Simulation summary

r2SCAN+rVV10 gives monoclinic intermetallic Sr2RhIr [Cm, #8] a monolayer thickness between outermost atomic centers of 3.83 angstrom, a bulk layer spacing d of 8.14 angstrom and a distance of closest approach between atoms of different layers of 4.78 angstrom.
r²SCAN predicts that EuAl3(BO3)4 [C2] (at 300 K) has a cutoff frequency for 50% of the phonon heat transport of 145 cm⁻¹ and a cutoff frequency for 90% of the phonon heat transport of 342 cm⁻¹.
HSE gives rhombohedral calcium lutetium oxide Ca3Lu4O9 [R3, #146] a calculated minimum direct band gap of 5.38 eV, a calculated fundamental gap including spin–orbit effects of 5.34 eV and a calculated minimum direct band gap with spin-orbit coupling of 5.34 eV.
r²SCAN gives tetragonal cerium europium copper silicide CeEuCu4Si4 [P4/mmm, #123] a per-atom electron population of the occupied Ce(5d) states of 2.6, a barycentre of the filled part of the Ce 5d band referenced to the Fermi energy of -2.90 eV, a per-atom electron population of the occupied Ce(4f) states of 1.1, a barycentre of the filled part of the Ce 4f band referenced to the Fermi energy of -0.48 eV, a per-atom electron population of the occupied Eu(5d) states of 2.1 and a barycentre of the filled part of the Eu 5d band referenced to the Fermi energy of -3.41 eV.
GGA-PBEsol gives cubic Pu4As3P [Pm-3m, #221] ((001)-plane biaxial strain: +1.5%) a magnetic moment of 2.5 μ_B/atom.
r²SCAN gives cubic intermetallic Y4PtGa12 [Im-3m, #229] a highest phonon frequency ω_max of 216 cm⁻¹, an arithmetic mean of the phonon frequencies of 141 cm⁻¹, a Debye temperature θD from the average phonon frequency of 270 K, a largest phonon band gap of 0 cm⁻¹, a zero-point vibrational energy of 26.2 meV per atom and a heat capacity per unit mass at constant volume and 298 K of 0.293 J g⁻¹ K⁻¹.
r2SCAN+U gives monoclinic BaMo2O16P4 [P21/c, #14] (at 300 kelvin) a cubic anharmonic force as a percentage of the harmonic force at classical thermal displacements of 13.
r2SCAN+D4 predicts that AlB2-type MgB2 [P6/mmm] has a G (polycrystalline average) of 131 GPa, a tensile modulus (isotropic) of 308 GPa, a Poisson's ratio of a randomly oriented polycrystal of 0.171, a second-order elastic constant C11 of 456 GPa, a second-order elastic constant C12 of 52.7 GPa and a second-order elastic constant C13 of 34.4 GPa. Experiment gives it a shear modulus of 115.6 GPa (polycrystal, 295 K, resonant ultrasound spectroscopy), a Young's modulus of 273.5 GPa (ceramic, resonant ultrasound spectroscopy) and a Poisson's ratio of 0.183 (ceramic, resonant ultrasound spectroscopy).
r²SCAN predicts that trigonal SnGaAsO6 [P-31c, #163] has a per-atom electron population of the occupied Sn(5p) states of 0.9, a normalized first moment of the occupied Sn 5p projected density of states about the VBM of -4.43 eV, a per-atom electron population of the occupied As(4s) states of 0.7, a normalized first moment of the occupied As 4s projected density of states about the VBM of -9.48 eV, a per-atom electron population of the occupied As(4p) states of 1.1 and a normalized first moment of the occupied As 4p projected density of states about the VBM of -5.40 eV.
PBEsol+D3(BJ) predicts that monoclinic cesium gold silver arsenide Cs4AuAgAs2 [C2/m, #12] (remark: doubtful) has an electron band mass of 0.28 m0.
rev-vdW-DF2 predicts that CaC [C2/m] has a barrier height for layer gliding of 1.61 meV/Å² and a barrier height for layer gliding (at the higher-barrier gap where there are two) of 1.61 meV/Å².
r²SCAN gives trigonal barium chromium tantalum sulfide Ba4Cr2TaS9 [P321, #150] an electron band mass of 2.60 m0.
HSE predicts that YScI6 [C2] has a calculated minimum direct band gap of 3.14 eV, a calculated fundamental gap including spin–orbit effects of 2.79 eV and a calculated minimum direct band gap with spin-orbit coupling of 3.01 eV.
r2SCAN with HSE06 band edges gives a substitutional Cl impurity at the S site (ClS) in tetragonal PdS (in the growth limit that most favours this defect) (remark: further charges may be stable) a formation energy for EF in the middle of the band gap of 0.07 eV.
r²SCAN gives orthorhombic intermetallic Yb3Pt2Ga9 [Immm, #71] a bulk resistivity times mean free path along the axis where the product is largest of 28.1 ×10⁻¹⁶ Ω m².
r2SCAN+SOC predicts that electrons in Ge7Si9 [P1] (remark: The undoped crystal's own electrons and holes change the coefficient by 10 μV/K or more up to 10¹⁸ per cm³ at 600 K and up to 10¹⁹ at 900 K, and the second set's often at heavier doping and lower temperature too. Those values hang on the gap, and on giving electrons and holes the same relaxation time. r2SCAN usually makes a gap too narrow. HSE06 gives these bands a gap of 1.00 eV) has a thermoelectric power at 600 K and a carrier density of 1e+18 cm⁻³ of -592 μV/K, a thermoelectric power at 600 K and a carrier density of 1e+19 cm⁻³ of -407 μV/K, a thermoelectric power at 600 K and a carrier density of 1e+20 cm⁻³ of -216 μV/K and a thermoelectric power at 600 K and a carrier density of 1e+21 cm⁻³ of -74 μV/K.
HSE06+SOC gives p-type transport in monoclinic Ba2TeSe5 [Cm, #8] a thermoelectric power at 600 K and a carrier density of 1e+18 cm⁻³ of 604 μV/K, a thermoelectric power at 600 K and a carrier density of 1e+19 cm⁻³ of 407 μV/K, a thermoelectric power at 600 K and a carrier density of 1e+20 cm⁻³ of 222 μV/K and a thermoelectric power at 600 K and a carrier density of 1e+21 cm⁻³ of 79 μV/K.
r²SCAN predicts that monoclinic intermetallic Sr2Ag3Zn2 [C2/m, #12] has a shear modulus of 19.6 GPa, a modulus of elasticity in tension of 51.5 GPa, a Poisson ratio of 0.31, a mass per unit volume of 6.32 g/cc, an incompressibility K of 44.7 GPa and a universal anisotropy index (5G_V/GR + KV/KR − 6) of 0.55.
r²SCAN predicts that tetragonal intermetallic CaRhGa5 [P4/mmm, #123] has a reflectivity at 450 nm of 61 %, a reflectivity at 550 nm of 64 %, a reflectivity at 633 nm of 67 % and a reflectivity at 650 nm of 67 %.
r2SCAN+U gives orthorhombic CrSbO4 [Cmmm, #65] an rms displacement of Cr along the a axis at 298 K of 0.053 angstrom, a root-mean-square displacement of chromium atoms along b at 298 K of 0.053 angstrom, an rms displacement of Cr along c at 298 K of 0.049 angstrom, an rms displacement of Sb along the a axis at 298 K of 0.047 angstrom, a root-mean-square displacement of antimony atoms along b at 298 K of 0.055 angstrom and an rms displacement of Sb along c at 298 K of 0.043 angstrom.
r²SCAN predicts that monoclinic K3S3O11H [P21/c, #14] has an energy above the ground-state hull of 1 meV per atom, a cohesive energy of 4.25 eV/atom and a mass per unit volume of 2.48 g/cc.
r2SCAN+rVV10 predicts that BaAl [R-3m] has an average volume per atom of 42 Å³/atom.
HSE06+D3(BJ) gives a substitutional P impurity at the Se site (PSe) in monoclinic TeOSe [P21/m, #11] (substituted fraction x = 1/8) (remark: doubtful) a calculated largest energy gap near the Fermi level of 0.999 eV.
r2SCAN+rVV10 and r2SCAN gives monoclinic SnAg2BaSe2S2 [C2, #5] an elastic constant C46 of -2.6 GPa.